First-principles data

Formula  Symmetry  System  Method  Remark  Result  experiment
rorisite (CaFCl)  P4/nmm  +1.5% biaxial strain in the (001) plane  DFT (PBEsol)  -  lattice constant a 3.909 Å; lattice constant c 6.628 Å; density 3.099 g/cm³; mean distance to the nearest neighbour 2.550 Å; shortest distance from Ca to its first shell of neighbours 2.348 Å; longest distance from Ca to its first shell of neighbours 2.348 Å  unstrained CaFCl (P4/nmm): a = 3.894, c = 6.818 Å (diffraction)
Ni7In2Si8O26  P1  -  hybrid DFT (HSE06)  -  volume 10.2 Å³ per atom  -
HTeU  P4/nmm  -  DFT (PBE)  -  density 10.30 g/cm³; energy above competing phases -78 meV/atom; cohesive energy 4.21 eV/atom; states at Fermi level 1.22 per eV per atom  -
Be5Te3Se2  I-4m2  -  r²SCAN+rVV10  -  largest Brillouin figure n⁷p²/ρv 209.2 10⁻⁹ m² s/kg; change of the mean refractive index with pressure 4.94 10⁻³ per GPa; largest stress-optic coefficient 14.8 per TPa; largest acousto-optic figure of merit for longitudinal sound 3.56 10⁻¹⁵ s³/kg  -
AgMn<sub>4</sub>Pd  P4/mmm  -  DFT (r2SCAN)  -  volume 15.2 Å³ per atom  -
SrHfS2  P63/mmc  -  r²SCAN+rVV10  -  shear modulus 61 GPa; Young's modulus 151 GPa  -
AcSBr  Pca21  -  r²SCAN+rVV10  -  volume 32.2 Å³ per atom  -
CTaTi  P3m1  -  DFT (PBEsol)  doubtful: the cell is unstable against strain in DFT  elastic constant C11 424.5 GPa; elastic constant C12 103.8 GPa; elastic constant C13 91.94 GPa; elastic constant C33 390.9 GPa; elastic constant C44 -64.51 GPa  -
beta-MnO<sub>2</sub>  P4<sub>2</sub>/mnm  -  r²SCAN+U  -  volume 9.2 Å³ per atom  volume = 9.24 Å³/atom (diffraction)
α-H<sub>2</sub>Mg  P4<sub>2</sub>/mnm  pressure: 5 GPa  rev-vdW-DF2  -  volume 9.5 Å³ per atom  H2Mg (P42/mnm) at ambient pressure: volume = 10.27 Å³/atom (diffraction)
Heusler Co<sub>2</sub>SnZr  Fm-3m  -  DFT (PBE)  -  density 8.75 g/cm³; energy above competing phases 1 meV/atom; cohesive energy 5.24 eV/atom; states at Fermi level 0.22 per eV per atom  density = 8.99 g/cm³ (AlCu2Mn type, X-ray density)
TaNbRe2  C2/m  -  SCAN  doubtful: it includes the strain energy of another functional's geometry  energy of formation -0.26 eV per atom  -
zinc-blende ZnS  F-43m  -  DFT (PBEsol)  -  bulk modulus 81 GPa  bulk modulus = 77.1 GPa (sphalerite, 298 K, adiabatic, from single-crystal constants)
Ge<sub>3</sub>Si  P3m1  ε<sub>biax</sub> = +1.2% in the (0001) plane  MACE-MPA-0 (machine-learned potential)  -  energy relative to the unstrained cell 3.448 meV/atom; mean in-plane stress, positive in tension 1.990 GPa  -
half-Heusler NiSiTi  -  pressure: 15 GPa  DFT (PBEsol)  -  lowest optical phonon at the zone centre (negative if imaginary) 344.3 cm⁻¹; mean lattice thermal conductivity at 300 K 52.58 W/(m K); mean lattice thermal conductivity at 300 K with a single isotope of each element 59.30 W/(m K)  -
CsNaO  P6<sub>3</sub>mc  -  DFT (PBE)  -  volume 25.8 Å³ per atom  -